Calculated properties

When NaIO3 (Pna21) is measured, the volume is 14.94 Å³/atom (diffraction). We ran DFT (r2SCAN) on sodium iodate (R3c, rhombohedral) and found that its volume per atom is 15.6 Å^3/atom.
When MgYZnGe2 (P3m1) is calculated with hybrid DFT (HSE06), the volume per atom is 21.7 Å^3/atom.
We ran DFT (r2SCAN) on In₃Pd₇Pt₂ (Fmmm, orthorhombic) and found that its real part of the dielectric function at 633 nm is -6.3 and its ε″(633 nm) is 22.
We ran r2SCAN+rVV10 on AuCs₃Se₂ (R-3c, rhombohedral) and found that its pressure coefficient of the band gap dE_g/dP is 107 meV/GPa, its theoretical hydrostatic deformation potential of the gap (dE_g/dlnV) is -1.81 eV, its theoretical slope of the minimum direct gap vs. ln(V/V_0) is -1.81 eV and its K is 16.9 GPa.
We ran DFT (r2SCAN) on glassy Al₀.₆₄Zr₀.₂₇Si₀.₀₉O₁.₆₈ (remark: a learned potential made the glass) and found that its DC dielectric constant is 11.901.
We ran r2SCAN+rVV10 with HSE06 band edges on a trigonal BaMg₂Bi₂(0001)/cubic Na₂Se(111) stack and found that its hole barrier from BaMg₂Bi₂ into Na₂Se is 2.73 eV and its electron barrier from Na₂Se into BaMg₂Bi₂ is 0.351 eV.
We ran DFT (r2SCAN) on AlFrH₂ (Cmcm, orthorhombic) and found that its main component V_zz of the EFG tensor at Fr is 13.5 ×10²¹ V/m², its EFG asymmetry (Fr) is 0.38, its main component V_zz of the EFG tensor at Al is 1.30 ×10²¹ V/m², its EFG asymmetry (Al) is 0.13, its abs(C_Q) for Al is 4.59 MHz and its position of the highest-frequency peak in the aluminum NQR spectrum is 1.37 MHz.
When BiMnO₆Sb (P4₂nm, tetragonal) is calculated with r2SCAN+U, the maximum local spin magnetic moment μ_spin within a sphere is 3.84 μB and the energy by which the best altermagnetic configuration is favored over the best non-altermagnetic one is -34 meV per magnetic atom.